First-principles data

Within r²SCAN with spin–orbit coupling, mobile holes (h⁺) in silver thiophosphate (P4̄3n) (remark: The undoped crystal's own electrons and holes change the coefficient by 10 μV/K or more up to 10¹⁸ per cm³ at 900 K, and the second set's often at heavier doping and lower temperature too. Those values hang on the gap, and on giving electrons and holes the same relaxation time. r2SCAN usually makes a gap too narrow. HSE06 gives these bands a gap of 1.86 eV) is found to have a Seebeck coefficient (1e+18 cm⁻³ doping, 600 K) of 717 μV K⁻¹, a Seebeck coefficient (1e+19 cm⁻³ doping, 600 K) of 518 μV K⁻¹, a Seebeck coefficient (1e+20 cm⁻³ doping, 600 K) of 322 μV K⁻¹ and a Seebeck coefficient (1e+21 cm⁻³ doping, 600 K) of 139 μV K⁻¹.
Within GGA-PBEsol, Cu2ZnSi2 (C2/m) (-2% biaxial strain in the (001) plane) is found to have a calculated band gap Eg of 0.00 eV.
Within r²SCAN, a Sc₈CO₃N₃(101̄1) slab (R3̄m) (terminated by a half layer of O₂N over 4 Sc) is found to have a work function φ of 4.58 eV.
Within GGA-PBEsol, Mn₂RuC₆P₆ (P3̄1m) (remark: not the ground state) is found to have a bulk modulus of 19 GPa.
Within r²SCAN, Sn₃Ge₃Se₄Te₂ (Cm) is found to have a polycrystalline shear modulus in the Voigt-Reuss-Hill approximation of 17.96 GPa, a Young's modulus (Voigt–Reuss–Hill average) of 44.90 GPa, a VRH Poisson's ratio of 0.250, a vL (polycrystal) of 3.068 km/s, a transverse wave speed cT in a polycrystalline solid of 1.772 km/s and a Debye temperature from elastic constants of 193.6 K.
Within r²SCAN, silicon disulfide (Pna2₁) is found to have a minimum silicon–sulfur bond distance d_min of 2.13 angstrom.
Within r²SCAN, LaBe₃As₃ (Pnma) is found to have a barycentre of the filled part of the As 4p band referenced to the Fermi energy of -3.06 eV.
La₅Rh₁₅B₄ (P4/mmm) was studied in r²SCAN (remark: the magnetic order is undecided), where its net magnetization equals 0.05 μB/atom.
Within r²SCAN with spin–orbit coupling, ZrNI (R-3m) (remark: The undoped crystal's own electrons and holes change the coefficient by 10 μV/K or more up to 10¹⁸ per cm³ at 600 K and up to 10¹⁹ at 900 K, and the second set's often at heavier doping and lower temperature too. Those values hang on the gap, and on giving electrons and holes the same relaxation time. r2SCAN usually makes a gap too narrow. HSE06 gives these bands a gap of 1.07 eV) is found to have an intrinsic thermopower at 300 K of 191 μV K⁻¹, an intrinsic thermopower at 600 K of 56 μV K⁻¹ and an intrinsic thermopower at 900 K of 17 μV K⁻¹.
Within PBEsol with spin–orbit coupling, B11 TiAu (P4/nmm) is found to have a temperature coefficient of resistivity at 300 K of 0.37 % per K, a 77 K resistivity of 2.7 uOhm cm, an electrical resistivity ρ at 300 K of a 8 nm wire oriented along the most favourable of the three axes of 27 uOhm cm, a current-weighted carrier mean free path ℓ (300 K) of 8.1 nm, a Drude relaxation time at 300 K of 18 fs and an electronic part of the thermal conductivity at 300 K derived from the electrical resistivity via the W–F law of 41 W/m·K.
InSnAsSe (P3m1) was studied in r²SCAN+rVV10 shifted to the HSE06 gap, where its calculated absorption edge offset above Eg equals 0.08 eV, its energy at which direct absorption first reaches 10 per micrometre equals 1.86 eV, its α_dir(589 nm) equals 17 per μm and its photovoltaic efficiency limit of a 0.5 μm film from direct optical transitions equals 14.3 %.
Within r²SCAN, RhPS (Pca21) (remark: signs depend on the cell's orientation) is found to have a second-harmonic generation coefficient d33 of 26.4 pm/V, a second-harmonic generation coefficient d31 of -19.3 pm/V and a second-harmonic generation coefficient d32 of -10.3 pm/V.
Within r²SCAN with HSE06 band edges, the point defect Fᵢ in Ba₂WO₃F₄ (Cc) (in the growth that favours it most) is found to have a formation energy in the 0 charge state with the Fermi level at the valence band maximum of 2.69 eV and a formation energy in the -1 charge state with the Fermi level at the valence band maximum of 4.47 eV.
Lu5In3O (I4/mcm) was studied in r²SCAN, where its shear modulus μ equals 51.4 GPa, its modulus of elasticity equals 124 GPa, its lateral contraction ratio ν equals 0.21, its volumetric mass density equals 9.48 g cm⁻³, its bulk modulus equals 70.9 GPa and its universal elastic anisotropy index equals 0.28.
RbBaVS₄ (P2₁/m) was studied in r²SCAN+rVV10, where its electric field gradient (EFG) Vzz at rubidium nuclei equals -1.51 ×10²¹ V/m², its Rb quadrupolar asymmetry parameter ηQ equals 0.59, its absolute value of eQV_zz/h at the rubidium nucleus equals 4.87 MHz, its highest Rb NQR frequency equals 2.57 MHz, its electric field gradient (EFG) Vzz at barium nuclei equals -6.76 ×10²¹ V/m² and its Ba quadrupolar asymmetry parameter ηQ equals 0.82.
Cs₂RbCdF₅ (Immm) was studied in r²SCAN, where its atomic volume equals 22.0 Å³ per atom.
Within HSE, Br on Te's site in RuTe2 (Pa-3) is found to have a (+/0) CTL above the VBM of 0.74 eV and a (+/0) CTL below the CBM of 0.00 eV.
Within r²SCAN, IrSiSe (P21/c) is found to have a calculated Eg^dir of 0.85 eV.
Within r²SCAN, Hf3TiO8 (I-42m) is found to have a m* of holes parallel to the (001) plane of 2.0 m₀ and an effective hole mass along the crystallographic c axis of 2.5 m₀.
epsilon-indium monoselenide (-3% uniaxial strain along [0001]) was studied in HSE06+D3, where its calculated minimum direct band gap equals 0.970 eV. Measurements on unstrained InSe (P-6m2) find a band gap of 1.31 eV (4 K, near-band-edge photoluminescence peak).
Within r²SCAN, Ca₂Ir₄Ge₃Sb (P4̄m2) is found to have an unscreened Drude plasma energy of 3.68 eV, a minimum unscreened ħω_p over polarizations of 2.55 eV, a lowest plasmon frequency of 18.29 eV, a plasmonic FOM (−Re ε/Im ε) at 633 nm of 0.42, a solar energy absorption of an opaque layer of 43 % and a VLT (10 nm film) of 31 %.
Within r²SCAN+rVV10, Tl₃Bi₂Cl₆F₃ (P321) is found to have a mean Bader charge on thallium atoms of 0.79 e, a mean Bader charge on bismuth atoms of 1.94 e, a mean Bader charge on chlorine atoms of -0.64 e and a mean Bader charge on fluorine atoms of -0.80 e.
Within r²SCAN-L, D019 Ti₃In (+1% uniaxial strain along [1-100], other dimensions held) is found to have an average DOS within approximately ±0.2 eV of the Fermi level of 0.948 states/eV per atom.
Within r²SCAN+rVV10, C₁₄H₁₂O₈Zn₂ (I4₁/a) is found to have an energy separation between the two highest valence bands of 0.00 eV.
Within r²SCAN with HSE06 band edges, Cu on Ti's site in tetragonal BaTiO3 (P4mm) (in the growth that favours it most) (remark: further charges may be stable; By its imaginary polar vibration the perfect crystal would distort at 0 K, and these numbers are for the undistorted form) is found to have a formation energy in the -1 charge state with the Fermi level at the valence band maximum of 2.32 eV, a formation energy in the -2 charge state with the Fermi level at the valence band maximum of 3.50 eV and a formation energy in the -3 charge state with the Fermi level at the valence band maximum of 6.09 eV.
full-Heusler TiRu₂Ge (+5.4% shear strain between [110] and [001]) was studied in r²SCAN, where its min. optical phonon freq. at Γ (imag. as negative) equals 181.6 1/cm.
Within r²SCAN, La₃AgAl₃Si₂ (P6̄2m) is found to have a calculated band gap Eg of 0.00 eV.
Within a dielectric-dependent hybrid with spin–orbit coupling, Sr0.5Pb0.5SnO3/LaInO3 on NdScO3(001) (remark: this method failed a lab check: barrier for electrons) is found to have a CBO (LaInO₃ − Sr₀.₅Pb₀.₅SnO₃) of 1.266 eV.
Within r²SCAN+rVV10, SrGe₂P₂ (R3̄m) is found to have a calculated band gap Eg of 0.00 eV.
Within r²SCAN, Sc2FeSi2 (C2/m) is found to have a bulk modulus of 110 GPa.
Within r²SCAN, UPd₂Al₃ (P6/mmm) is found to have a volumetric mass density of 8.33 g cm⁻³, an E_compound − E_competing phases of -31 meV/atom, a cohesive energy of 4.80 eV atom⁻¹ and a DOS at the Fermi level of 0.31 per eV per atom.
Within r²SCAN, CuAl2-type Ta2Ni (I4/mcm) is found to have a width of the hyperbolic region of 0.00 eV and a mean imaginary dielectric constant ε₂ due to interband transitions at wavelengths of 800 to 2500 nm of 49.